Simulation summary

Q: What does DFT-r2SCAN give for Ca2YRuO6 (space group P2_1/c)?
A: The convex hull distance ΔE_hull is 8 meV atom⁻¹, the cohesive energy (E_coh) is 5.89 eV per atom and the calculated density is 4.78 g/cm3.

Task: estimate the r²SCAN shifted to the HSE06 gap result for CuAuSe2S2 (space group P2_1/m).
Answer: refractive index n at 20° from [100] (λ = 589 nm) 3.48, real part of the refractive index for E ∥ b at 589 nm 4.11 and principal refractive index at 589 nm (axis inclined 17° to c) 5.69

Q: What does DFT-r2SCAN give for Ac2TlGe2 (space group P4/mbm)?
A: The calculated density is 8.90 g/cm3, the formation energy ΔE_cp relative to the most competing phases is -47 meV atom⁻¹, the cohesive energy (E_coh) is 4.13 eV per atom and the total DOS at the Fermi energy is 0.44 per eV per atom.

Q: What does EAM (force field) give for TaPd (space group P4/nmm) (+1.5% biaxial strain in the (001) plane)?
A: The min. optical phonon freq. at Γ (imag. as negative) is 114.3 1/cm.

Task: estimate the r²SCAN, Reuss's bound at 300 K result for TbNi6Ge4 (space group P-6m2).
Answer: B_R (300 K, r2SCAN) 155.9 GPa

Task: estimate the DFT-r2SCAN result for HgZn2S3 (space group Fdd2).
Answer: electron–LO-phonon coupling constant α_e 0.617, electron polaron stabilization energy 19 meV, polaron mass for electrons 0.17 mₑ, Fröhlich polaron coupling constant for holes 1.34, polaron binding energy E_p (holes) 41 meV and ⟨ħω_LO⟩ 30 meV

Q: What does DFT-r2SCAN give for BeCu2Cl4 (space group I-42m)?
A: The min. optical phonon freq. at Γ (imag. as negative) is 59.33 1/cm, the mean clamped-ion dielectric constant is 3.478, the direction-averaged n(0) is 1.865 and the optical birefringence (extraordinary minus ordinary) is -0.016.

Q: What does DFT-PBEsol give for KLi2F3 (space group Immm)?
A: The atomic volume is 11.5 Å^3/atom.

Task: estimate the DFT-r2SCAN result for Ba5Ga6H2 (space group P-3c1).
Answer: bulk modulus B_0 30 GPa

Task: estimate the DFT-r2SCAN result for Y2ScPd2 (space group P4/mbm).
Answer: density of states at the Fermi level 0.75 per eV per atom

Q: What does DFT-r2SCAN give for MgTaF6 (space group C2/m)?
A: The conduction-band effective mass along b is 11 mₑ, the electron effective mass at 8° from the normal to the bc plane is 22 mₑ and the effective electron mass at 8° to the c direction is 32 mₑ.

Task: estimate the DFT-r2SCAN result for Ag3SeF (space group P2_1/c).
Answer: hole eff. mass (9° from a) 0.37 mₑ, hole effective mass along the b axis 0.74 mₑ and hole mass 9° off the ab-plane normal 4.5 mₑ

Q: What does r²SCAN+rVV10 give for cubic CdF2(111) grown on tetragonal Ba2TiSi2O8(100)?
A: The interface separation energy is 0.966 J/m², the shortest nearest-neighbor distance across the interface is 1.99 angstrom and the interface dipole potential is 0.919 eV.

Task: estimate the PET-OMAD-S+D3(BJ) (machine-learned potential) result for BaAu2O4 (space group I4_1/a) (uniaxial strain ε = -1.2% along [001]).
Answer: atomic volume 14.6 Å^3/atom
In experiments on unstrained BaAu2O4 (I41/a), the volume is 15.14 Å³/atom (diffraction).

Q: What does DFT-r2SCAN give for the 119Sn Mössbauer spectrum of Mg5InSn6 (space group Immm)?
A: The mean IS (vs. CaSnO3 or SnO2) is 2.53 mm/s.

Q: What does r²SCAN+U shifted to the HSE06 gap give for LuCoO2 (space group R-3m)?
A: The calculated absorption edge offset above E_g is 0.00 eV, the direct-transition absorption onset at α = 10 × 10⁴ cm⁻¹ is 2.48 eV and the ideal solar cell efficiency for a 0.5 μm thick absorber with direct absorption only is 23.3 %.